{"formula": "B2Ru5Sc2W", "sg": "P4/mbm", "xc": "DFT (r2SCAN)", "bulk modulus B0 [GPa]": 254}
{"formula": "La2Pd6Sn", "sg": "P-3m1", "xc": "DFT (r2SCAN)", "V/N [Å3/atom]": 20}
{"formula": "Cu2ZnSnSe4", "sg": "Fmm2", "xc": "MACE-MPA-0 (machine-learned potential)", "V/N [Å3/atom]": 24, "lab value": "Cu2ZnSnSe4 (I-42m): volume = 22.93 Å³/atom (diffraction)"}
{"formula": "monoclinic LaTaO4", "sg": "P21/c", "case": "at 300 K", "xc": "DFT (r2SCAN)", "median speed of heat-carrying phonons along the lowest-κ direction [km/s]": 1.4, "median relaxation time of heat-carrying phonons along the lowest-κ direction [ps]": 3.8}
{"formula": "monoclinic HfO2", "sg": "P21/c", "case": "S on O's site next to interstitial Cu", "xc": "DFT (r2SCAN)", "remark": "S_O–Cu_i(+6) may not be converged; a level of S_O–Cu_i may be missing", "metastable (+5/+6) level relative to the valence band maximum [eV]": 0.37}
{"formula": "P42/mnm IrO2(110) on P41212 SiO2(001)", "xc": "r2SCAN+rVV10", "d_min (film–substrate) [Å]": 1.66}
{"formula": "Bi2OSc4", "sg": "I4/mmm", "xc": "DFT (r2SCAN)", "magnitude of CQ(O) [MHz]": 1.94, "highest nuclear quadrupole resonance frequency of oxygen [MHz]": 0.581}
{"formula": "HgMgTe2", "sg": "P3m1", "xc": "LC-ωPBE", "calculated direct band gap [eV]": 5.174, "optical transition energy (median) [eV]": 9.287}
{"formula": "AuBiNi", "sg": "F-43m", "xc": "TPSS", "electronic DOS in a window of about ±0.4 eV centered on the Fermi energy [states/eV per atom]": 0.499}
{"formula": "As3OSr3Ta", "sg": "Pnma", "case": "temp. 600 K", "xc": "r2SCAN+rVV10", "κL [W/(m K)]": 1.8, "lattice thermal conductivity κl in the absence of isotopic disorder [W/(m K)]": 1.8, "lattice thermal conductivity κL for 100 nm grains [W/(m K)]": 1.3, "phonon thermal diffusivity [mm²/s]": 1.2, "CV/V [MJ/(m³ K)]": 1.47, "heat-capacity-weighted anharmonic phonon linewidth as a percentage of frequency": 2.9}
{"formula": "K3NpTe6Zr2", "sg": "P-1", "xc": "r2SCAN+rVV10", "average Bader volume per K atom [Å³]": 21.9, "average Bader volume per Np atom [Å³]": 23.5, "average Bader volume per Zr atom [Å³]": 16.8, "average Bader volume per Te atom [Å³]": 45.5}
{"formula": "C2CoFeLu2", "sg": "Pmmm", "case": "double counting: fixed, bands: r2scan, kelvin: 600", "xc": "r2SCAN+DMFT at 600 K with a fixed double counting, paramagnetic", "DMFT bandgap Eg in the PM phase [eV]": 0.0, "largest long-lived local moment of the paramagnet along a single axis from dynamical mean-field theory [Bohr magnetons]": 0.99, "maximum DMFT instantaneous local moment √⟨m_z²⟩ [Bohr magnetons]": 1.90}